Computed values

SnPo (space group F$\bar{4}$3m, no. 216) by DFT (PBEsol) => DOS within ~0.2 eV of E$_F$ 0.367 states/eV per atom, avg. Fermi velocity v$_F$ 4.571 10⁵ m/s, elastic tensor component C$_{11}$ 23.13 GPa, elastic tensor component C$_{12}$ 26.46 GPa, elastic tensor component C$_{44}$ -10.98 GPa
Ag5Au2 (space group C2/m), +2% biaxial strain in the (100) plane by r2SCAN meta-GGA => DOS within ~0.2 eV of E$_F$ 0.260 states/eV per atom, strain-induced change in total energy 4.803 meV per atom, mean in-plane normal stress in the tension-positive convention 2.227 GPa
CrRh$_3$ (space group Pm$\bar{3}$m, no. 221), -1% isotropic strain within the (001) plane by DFT-LDA => DOS within ~0.2 eV of E$_F$ 0.881 states/eV per atom, avg. Fermi velocity v$_F$ 4.972 10⁵ m/s, spin polarization near the Fermi level 39.52 %, highest spin magnetic moment among all atomic sites 1.319 Bohr magnetons, magnetocrystalline anisotropy energy E$_{MCA}$ (positive favors an easy axis) 0.002 meV per atom, magnetocrystalline anisotropy energy per unit volume (positive values favor an easy axis) 0.030 MJ/m³
TaHfW3 (space group I4mm) by HSE06 hybrid DFT => DOS within ~0.2 eV of E$_F$ 0.774 states/eV per atom
Sc$_3$CoPt$_2$ (space group P4/mmm, no. 123) by PBEsol+SOC => DOS within ~0.2 eV of E$_F$ 0.598 states/eV per atom, highest spin magnetic moment among all atomic sites 0.583 Bohr magnetons, maximum absolute local orbital moment 0.039 Bohr magnetons
L10 NiPt by PBEsol+SOC => DOS within ~0.2 eV of E$_F$ 1.633 states/eV per atom, highest spin magnetic moment among all atomic sites 0.505 Bohr magnetons, maximum absolute local orbital moment 0.053 Bohr magnetons [experiment: Ni0.5Pt0.5 (alloy, Fm-3m): ordered moment = 0.28 μB (for Ni, magnetic diffuse neutron scattering)]
BaBi$_5$ (100) surface (space group Immm, no. 71), t$_{film}$ = 5.1 Å by WC (remark: doubtful) => DOS within ~0.2 eV of E$_F$ 0.349 states/eV per atom
Ni$_3$Zn$_3$Si (space group R$\bar{3}$m, no. 166) by rev-vdW-DF2 (remark: doubtful) => DOS within ~0.2 eV of E$_F$ 0.507 states/eV per atom